Computed values

DFT (r2SCAN) gives Fe2Ni9Sb in P4/mmm, No. 123 a maximum sphere-projected spin moment of 3.23 Bohr magnetons.
DFT (LDA) predicts that cadmium indate (CdIn2O4) in P-42m, No. 111 has a volume of 16.6 Å3/atom. Experimentally, CdIn2O4 (Fd-3m) has a volume of 13.75 Å³/atom (diffraction).
DFT (LDA) gives AgS in C2/m, No. 12 (remark: doubtful: it relaxed to a cell whose proportions differ from the given one's by over 8%) a volume of 17.1 Å3/atom.
r²SCAN+rVV10 shifted to the HSE06 gap gives PoSeS in P2_1/m, No. 11 a refractive index in the long-wavelength limit of 4.00, an optical permittivity ε_opt of 16.0, a RI at 589 nm of 5.49, a long-wavelength refractive-index anisotropy of 0.451, a birefringence Δn at 589 nm of 1.425 and a photon energy hν at the 1 per micron onset of direct absorption of 1.43 eV.
GFN1-xTB (tight binding) gives WIr7 in Fm-3m, No. 225 (remark: without LO-TO splitting) a highest-frequency Γ mode without LO–TO splitting of 143 cm-1.
DFT (r2SCAN) gives Sc4Sb2AsTe in P2/m, No. 10 a per-atom electron population of the occupied Sc(3d) states of 1.8, a Sc 3d-band center vs. EF (occupied states) of -2.78 eV, a per-atom electron population of the occupied Sb(5s) states of 1.6, a Sb 5s-band center vs. EF (occupied states) of -9.78 eV, a per-atom electron population of the occupied Sb(5p) states of 4.0 and a Sb 5p-band center vs. EF (occupied states) of -2.88 eV.
DFT (r2SCAN) gives IrInGa in P-62m a reflectivity (450 nm) of 51 %, a reflectivity (550 nm) of 60 %, a reflectivity (633 nm) of 63 % and a reflectivity (650 nm) of 63 %.
HSE06 with spin–orbit coupling predicts that p-type carriers in strontium hydroxychloride (Sr(OH)Cl) in P6_3mc, No. 186 (remark: The holes are so heavy that they may hop rather than move in bands, which the calculation assumes) has a thermoelectric power (TEP) at room temperature with doping of 1e+18 per cubic centimetre of 749 μV K⁻¹, a thermoelectric power (TEP) at room temperature with doping of 1e+19 per cubic centimetre of 551 μV K⁻¹, a thermoelectric power (TEP) at room temperature with doping of 1e+20 per cubic centimetre of 358 μV K⁻¹ and a thermoelectric power (TEP) at room temperature with doping of 1e+21 per cubic centimetre of 185 μV K⁻¹.
DFT (r2SCAN) gives Sr3Cu2O4 in P4/mmm, No. 123 a volume of 16.3 Å3/atom.
DFT (r2SCAN) predicts that La2Ni3PdGe4 in P-4m2, No. 115 has a size of the Pd NMR quadrupolar coupling CQ of 36.7 MHz and a highest pure quadrupole resonance frequency of palladium of 11.0 MHz.
DFT (r2SCAN) predicts that iron arsenide (FeAs) in I4_1md, No. 109 has a calculated energy gap of 0.00 eV. Experimentally, FeAs (Pnma) has a band gap of 0 eV (metallic, no gap).
r²SCAN+U predicts that Co6OF11 in Amm2, No. 38 has a shear elastic modulus of 32.9 GPa, a Young's modulus E of 90.5 GPa, a Poisson ratio of 0.38, a ρ_calc of 4.66 g cm⁻³, a bulk modulus of 119 GPa and a universal elastic anisotropy index of 7.0.
DD-RSH-CAM predicts that V_N in BaSi7N10 in Pc, No. 7 (at (0.22, 0.16, 0.34), Wyckoff 2a) (remark: further charges may be stable) has a (+/3+) level relative to the valence band maximum of 1.29 eV, a (+/3+) level's depth below the conduction band minimum of 5.02 eV, a (0/+) level relative to the valence band maximum of 3.78 eV, a donor ionization energy (0/+) of 2.52 eV, an acceptor ionization energy (-/0) of 4.42 eV and a (-/0) level's depth below the conduction band minimum of 1.89 eV.
r²SCAN+rVV10 with HSE06 band edges gives a vanadium substitutional on magnesium in AgMgGaSe3 in Cm, No. 8 a ZPL energy for hole capture by the 0 charge state of 0.68 eV, an E_rel (h⁺ capture at q = 0) of 0.32 eV, an average vibrational quantum for hole capture by a center of charge 0 of 21 meV, a Huang–Rhys factor S (lower bound, hole capture, q = 0) of 14.9, a classical hole capture barrier from the configuration coordinate diagram (initial charge 0) of 0.11 eV and a luminescence band maximum for radiative capture of a hole by the defect with charge 0 of 0.37 eV.
r²SCAN+rVV10 gives monolayer antimonene on TaC(100) an unrelaxed work of separation W_sep of 0.980 J/m2, an interfacial separation d_int of 2.953 Å and a contact work function of 3.656 eV.
hybrid DFT (HSE06) gives LaPt2Ge in Cmcm, No. 63 a calculated energy gap of 0.00 eV.